With r2SCAN+U, we obtain for NaMnSi₂O₆ clinopyroxene an average volume per atom of 10.6 Å³ per atom. Experiment gives NaMnSi2O6 (C2/c) a volume of 10.60 Å³/atom (diffraction). Calculations on monoclinic CaPb₂SnS₄ (space group P2/m) with r2SCAN+rVV10 yield an average volume per atom of 25.0 Å³ per atom. With r2SCAN, we obtain for Ag2Cr3TaS8 (space group Pm) an average volume per atom of 19.9 Å³ per atom. Calculations on orthorhombic AuSi₄ (space group Ccce) with optB88-vdW yield an average volume per atom of 16.9 Å³ per atom. With r2SCAN, we obtain for tetragonal Co₂ZnGa₅ (space group P4₂/m) an average volume per atom of 15.2 Å³ per atom. With SevenNet-l3i5 (machine-learned potential), we obtain for hexagonal CdSc₂HfO₆ (space group P6̄m2) an average volume per atom of 13.5 Å³ per atom. Calculations on rhombohedral vanadium diselenide (space group R3̄m) with r2SCAN+D3(BJ) yield an average volume per atom of 20.7 Å³ per atom. Calculations on Ag3B2 (space group P-3) with r2SCAN yield an average volume per atom of 14.0 Å³ per atom.